Simulation summary

La2AuSi (Amm2) / HSE / computed energy band gap 0.00 eV
YAu2ZnGa2 (P-3m1) / r²SCAN / computed energy band gap 0.00 eV
Fe2MnGa (Fm-3m) / OFR2 / computed energy band gap 0.00 eV
Sr2Pd2Zn3 (C2/m) / r²SCAN / computed energy band gap 0.00 eV
LaCuZn2 (F-43m) / r²SCAN / computed energy band gap 0.00 eV
Sr3Ag2Bi3 (Cmcm) / r2SCAN+rVV10 / computed energy band gap 0.00 eV
NiInGaTe4 (I-4) / HSE / computed energy band gap 0.00 eV
ordered In0.25Al0.75As (P-43m) / G0W0 with spin-orbit coupling / computed energy band gap 2.35 eV
ordered Cd0.25Zn0.75O (P-4m2) / LDA / computed energy band gap 0.41 eV [measured: Cd0.25Zn0.75O (alloy, P63mc): band gap = 2.46 eV (film, near-band-edge luminescence)]
La11Cu4Zn9 (Cmmm) / r²SCAN / computed energy band gap 0.00 eV
HfSn2S6 (R-3), under an applied pressure of 2 GPa / r2SCAN+D3(BJ) / computed energy band gap 0.75 eV
ZnSeO4 (I-4) / HSE / computed energy band gap 5.31 eV
PbSi3O8 (P2/m) / r²SCAN / computed energy band gap 1.81 eV
HfSbH (P-6m2) / HSE / computed energy band gap 0.25 eV
SrGaO (P63/mmc) / r²SCAN / computed energy band gap 0.00 eV
pyrite-type GeN2, (001) slab, 11.7 Å thick / N12 / computed energy band gap 1.37 eV
RbSnBi (C2221) / r2SCANh / computed energy band gap 1.60 eV
AgZnAsS3 (Cc) / HSE / computed energy band gap 2.89 eV
Rb2Hg2Te2S (C2/m) / HSE / computed energy band gap 1.26 eV
HfRuPdGa (I-4m2), (100) slab, 4.2 Å thick / r2SCAN+rVV10 / computed energy band gap 0.00 eV
Re2RuZn2P3 (P3m1) / r2SCAN+rVV10 / computed energy band gap 0.00 eV
AsSe2 (P-3m1) / rev-vdW-DF2 / computed energy band gap 0.00 eV
ordered Hf0.5Zr0.5O2 (Pc) / HSE / computed energy band gap 5.58 eV
C16H12Br2N4O (Fdd2) / HSE / computed energy band gap 3.79 eV
Rb3CeSm3S8 (R-3m) / HSE (remark: 4f levels left out) / computed energy band gap 2.53 eV
SnBrI (Pnma) / GW (G0W0 from HSE06) / computed energy band gap 3.61 eV
SrZrN2 (P4/nmm) / ωB97X / computed energy band gap 7.01 eV
GaSiO3 (P43212) / HSE / computed energy band gap 4.78 eV
Sr3Ga4 (Immm) / HSE / computed energy band gap 0.00 eV
Sn3O2F2 (Pnma) / r2SCAN+rVV10 / computed energy band gap 0.99 eV
Be2BO2(BO3) (Ima2) / HSE / computed energy band gap 7.18 eV
RhPSe (P213) / HSEsol+SOC / computed energy band gap 1.87 eV